Simulation summary

crystal  space group  case  method  result  expt.
GaCl  Cmcm, no. 63  -  HSE06  calculated smallest valence-to-conduction band separation at the same k-point 2.27 eV  -
calcite-type ScBO3  -  -  PET-MAD-S 1.6 (machine-learned potential)  average κ_L at 300 K 15.97 W m-1 K-1; in-plane (⊥ c) lattice thermal conductivity at 300 K 15.70 W m-1 K-1; κ_L,c(300 K) 16.51 W m-1 K-1; average lattice thermal conductivity of the isotopically pure crystal at 300 K 16.13 W m-1 K-1  thermal conductivity 23 W/(m K) (along c, 300 K, absolute steady-state longitudinal heat flow)
HgZnP  F-43m, no. 216  -  PET-MAD-S 1.6 (machine-learned potential)  lowest optical phonon frequency at Γ (imaginary shown as negative) 71.39 1/cm  -
Ti2AlB2  P-6m2  compare: mixture  PBE  volume per atom (PBE) 12.11 Å³/atom; formation energy ΔE_f at the Perdew–Burke–Ernzerhof level -0.793 eV/atom  -
K2Au  Fm-3m  -  r2SCAN  ρ_calc 3.65 g cm⁻³; cohesive energy 1.89 eV/atom; Fermi-level density of states 0.60 per eV per atom  -
LiRuO2  Pnnm, no. 58  -  r2SCAN  formation energy from the elements -1.42 eV/atom  -
KMgHF2  P4mm, no. 99  -  HSE06  calculated E_gap 5.37 eV  -
MgCdSe2  R-3m, no. 166  -  PET-MAD-S 1.6 (machine-learned potential)  formation energy from the elements -1.05 eV/atom  -
C15 TmAl2  -  -  PBE  cell volume per atom 19.8 Å³/atom  -
chalcopyrite MgSiAs2  I-42d  -  HSE06  calculated smallest valence-to-conduction band separation at the same k-point 1.80 eV  optical gap 1.83 eV (at an unstated temperature)
Ge with 50% Si, doped with 10^19.6 cm⁻³ Ga, grown at 900 °C  -  -  HSE (25% exact exchange in Si, 33% in Ge)  acceptor level E_A 0.0306 eV  -
CH3|Si2|H with 11.5×10¹² electrons per cm²  -  -  VASP (PBE, rigid bands)  Stark shift of E_g -1 meV; applied gate voltage 2.81 V; capacitive equivalent oxide thickness (CET) 1.67 nm  -